DFT (r2SCAN) run on rock-salt zirconium monocarbide finished: orientationally averaged unscreened plasma frequency = 3.220 eV, directionally averaged resistivity–mean free path product = 32.36 10⁻¹⁶ Ω m², VRH Poisson's ratio = 0.201, speed of sound (longitudinal, polycrystalline) = 8.382 km/s, v_t (polycrystal) = 5.127 km/s, Debye temperature derived from elastic moduli = 715.5 K; vs measured: Poisson's ratio = 0.2, longitudinal speed of sound = 8.24 km/s (298 K), Debye temperature = 617 K (NaCl type, 298 K, diffraction, X-ray Debye-Waller factors)
DFT (r2SCAN) run on rhombohedral antimony finished: orientationally averaged unscreened plasma frequency = 2.359 eV, in-plane Drude plasma frequency = 2.673 eV, Drude plasma energy ħω_p along the c axis = 1.550 eV, directionally averaged resistivity–mean free path product = 81.10 10⁻¹⁶ Ω m², product of resistivity and electron mean free path in the ab plane = 64.16 10⁻¹⁶ Ω m², ρλ product along [001] = 171.8 10⁻¹⁶ Ω m²
DFT-PBEsol run on AuScGe in #186, +1% biaxial (0001) strain at constant perpendicular cell length finished: orientationally averaged unscreened plasma frequency = 1.528 eV, in-plane Drude plasma frequency = 1.684 eV, Drude plasma energy ħω_p along the c axis = 1.153 eV, directionally averaged resistivity–mean free path product = 76.16 10⁻¹⁶ Ω m², product of resistivity and electron mean free path in the ab plane = 73.03 10⁻¹⁶ Ω m², ρλ product along [001] = 83.30 10⁻¹⁶ Ω m²
DFT-PBEsol run on SnIn2 in Fm-3m, on the lattice of AuIn2 finished: orientationally averaged unscreened plasma frequency = 6.314 eV, directionally averaged resistivity–mean free path product = 16.26 10⁻¹⁶ Ω m²
PW91 run on In in I4/mmm, +3% shear strain between [001] and [100] (remark: doubtful: the k-mesh, or the interpolation on it, may be too coarse) finished: orientationally averaged unscreened plasma frequency = 10.12 eV, directionally averaged resistivity–mean free path product = 7.362 10⁻¹⁶ Ω m²; vs measured: unstrained In (I4/mmm): plasma energy = 10.9 eV (unrestricted Drude plus two-Lorentz fit)
DFT-PBEsol run on B2 CdSr, applied [001]–[110] shear of +3.38% (remark: doubtful: the differences between the cells may be largely numerical noise or rounding) finished: orientationally averaged unscreened plasma frequency = 4.869 eV, directionally averaged resistivity–mean free path product = 14.79 10⁻¹⁶ Ω m²
DFT (r2SCAN) run on B32 GaLi, biaxially strained by -3% in the (001) plane finished: orientationally averaged unscreened plasma frequency = 2.311 eV, in-plane Drude plasma frequency = 2.222 eV, Drude plasma energy ħω_p along the c axis = 2.479 eV, directionally averaged resistivity–mean free path product = 59.56 10⁻¹⁶ Ω m², product of resistivity and electron mean free path in the ab plane = 66.03 10⁻¹⁶ Ω m², ρλ product along [001] = 49.81 10⁻¹⁶ Ω m²
DFT-PBEsol run on Ag2BC2 in I4/mmm finished: orientationally averaged unscreened plasma frequency = 4.705 eV, in-plane Drude plasma frequency = 5.711 eV, Drude plasma energy ħω_p along the c axis = 1.081 eV, directionally averaged resistivity–mean free path product = 12.30 10⁻¹⁶ Ω m², product of resistivity and electron mean free path in the ab plane = 8.335 10⁻¹⁶ Ω m², ρλ product along [001] = 258.8 10⁻¹⁶ Ω m²